We ran HSE06 hybrid DFT on RaMn2O(PO4)2 (space group C2) and found that its calculated Eg is 3.4 eV. When PbSnMgSe3 (space group Imm2) is calculated with DFT (PBEsol) (remark: doubtful: the gap is so narrow that the bands may be inverted), the electron effective mass m* is 0.18 mₑ. When InGa2Sn2 (space group I4/mmm) is calculated with r2SCAN meta-GGA, the closest Ga–Ga contact distance is 2.45 Å, the dNN(Ga–Sn) is 2.84 Å and the dNN(In–Sn) is 3.63 Å. When Zr(0001) on TiSi(001) (FeB structure) is calculated with r2SCAN+rVV10 (remark: this method failed its lab check), the work of separation W_sep is 3.44 J m-2, the work of adhesion (limited to the metal's work of cohesion) is 3.44 J m-2 and the Young–Dupré contact angle is 40 °. When NOIF4 (space group I4cm) (at 1 GPa) is calculated with AK13, the calculated minimum direct band gap is 0.903 eV. When ordered Ga0.5Al0.5P0.25Sb0.75 (space group Pmm2) is calculated with PET-MAD-S 1.6 (machine-learned potential), the Debye temperature from elastic wave velocities is 293.8 K. When magnesium replacing sodium in Suzuki phase Na6CdCl8 is calculated with r2SCAN with HSE06 band edges (remark: further charges may be stable), the (0/1+) defect level above the top of the valence band is 4.02 eV and the (0/1+) defect level below the bottom of the conduction band is 1.58 eV. We ran revPBE+D3 on EuTiO3 (space group Pm-3m) and found that its volume per atom is 12 A^3/atom. In experiments on EuTiO3 (Pm-3m), the volume is 11.91 Å³/atom (diffraction). When a vacant cadmium site in AgCuCdSnSe4 (space group I-4) is calculated with r2SCAN+rVV10 with HSE06 band edges (remark: further charges may be stable), the number of unpaired electrons (q = 0) is 0.00, the number of unpaired electrons (q = -1) is 1 and the number of unpaired electrons (q = -2) is 0.00. We ran r2SCAN+rVV10 on Cs2Sc2NpTe6 (space group C2/m) and found that its net magnetization is 0.0 μB/atom. We ran PBE0 on lead sesquioxide (space group P21/c) (geometry optimized with r2SCAN) and found that its calculated minimum direct energy gap is 2.86 eV. When CsFeF3 (space group C2/c) is calculated with r2SCAN+U shifted to the HSE06 gap, the optical absorption edge at 1 μm⁻¹ (direct transitions only) is 6.03 eV, the calculated energy difference ΔE (absorption onset minus band gap) is 1.99 eV, the optical absorption edge at 10 μm⁻¹ (direct transitions only) is 7.34 eV, the coefficient of direct absorption for 589 nm light is 0.00 per μm and the ideal solar cell efficiency η (thickness L = 0.5 μm, direct absorption) is 0.0 %.